Simulation summary

With r2SCAN, we obtain for CdBeSe2 (space group Pna21) a maximum directional lattice thermal conductivity at 300 K from the Boltzmann transport equation with r2SCAN of 7.13 W m⁻¹ K⁻¹.
With r2SCAN+rVV10, we obtain for 2H-MoTe2 (space group P63/mmc) (temperature: 300) a maximum directional lattice thermal conductivity at 300 K from the Boltzmann transport equation with r2SCAN of 25.92 W m⁻¹ K⁻¹, a direction-averaged phonon thermal conductivity of the isotopically pure crystal at 300 K from the Boltzmann transport equation with r2SCAN of 19.31 W m⁻¹ K⁻¹, a r2SCAN BTE 4ph share of heat-carrying phonon scattering at T = 300 K of 3.8 %, a mean free path above which phonons carry half of the heat at 300 K (Boltzmann transport, r²SCAN) of 99.0 nm, a r2SCAN-BTE κl ∥ a at 300 K of 25.92 W m⁻¹ K⁻¹ and a b-axis lattice thermal conductivity at 300 K from the Boltzmann transport equation with r2SCAN of 25.92 W m⁻¹ K⁻¹. Experiment gives it a thermal conductivity of 19 W/(m K) (single crystal, in the basal plane, 300 K, beam-offset TDTR).
Calculations on scheelite-type SmAsO4 with r2SCAN yield a maximum directional lattice thermal conductivity at 300 K from the Boltzmann transport equation with r2SCAN of 9.89 W m⁻¹ K⁻¹.
With r2SCAN, we obtain for trigonal MoB3As5 (space group P3m1) (temperature: 300) a maximum directional lattice thermal conductivity at 300 K from the Boltzmann transport equation with r2SCAN of 115.54 W m⁻¹ K⁻¹, a direction-averaged phonon thermal conductivity of the isotopically pure crystal at 300 K from the Boltzmann transport equation with r2SCAN of 96.64 W m⁻¹ K⁻¹, a r2SCAN BTE 4ph share of heat-carrying phonon scattering at T = 300 K of 6.0 %, a mean free path above which phonons carry half of the heat at 300 K (Boltzmann transport, r²SCAN) of 190.3 nm, a r2SCAN-BTE κl ∥ a at 300 K of 115.54 W m⁻¹ K⁻¹ and a b-axis lattice thermal conductivity at 300 K from the Boltzmann transport equation with r2SCAN of 115.54 W m⁻¹ K⁻¹.
Calculations on Ti2GaC MAX phase (space group P63/mmc) (temperature: 300) with r2SCAN (remark: without scattering by electrons; metallic, and in good metals electrons carry most of the heat; the lattice part leaves out scattering by electrons, so may be too high) yield a maximum directional lattice thermal conductivity at 300 K from the Boltzmann transport equation with r2SCAN of 17.46 W m⁻¹ K⁻¹, a direction-averaged phonon thermal conductivity of the isotopically pure crystal at 300 K from the Boltzmann transport equation with r2SCAN of 16.44 W m⁻¹ K⁻¹, a r2SCAN-BTE κl ∥ a at 300 K of 17.46 W m⁻¹ K⁻¹, a b-axis lattice thermal conductivity at 300 K from the Boltzmann transport equation with r2SCAN of 17.46 W m⁻¹ K⁻¹ and a lattice thermal conductivity along the c axis at 300 K (BTE, r2SCAN) of 13.02 W m⁻¹ K⁻¹.
With r2SCAN, we obtain for half-Heusler LiAlSi a maximum directional lattice thermal conductivity at 300 K from the Boltzmann transport equation with r2SCAN of 20.45 W m⁻¹ K⁻¹.
Calculations on monoclinic Ga2AlAsSe3 (space group Cm) with r2SCAN yield a maximum directional lattice thermal conductivity at 300 K from the Boltzmann transport equation with r2SCAN of 15.04 W m⁻¹ K⁻¹ and a lattice thermal conductivity enhancement on isotopic purification at 300 K (r2SCAN) of 4.3 %.
Calculations on Li3AgS2 (space group Ibam) with r2SCAN+rVV10 yield a maximum directional lattice thermal conductivity at 300 K from the Boltzmann transport equation with r2SCAN of 3.51 W m⁻¹ K⁻¹.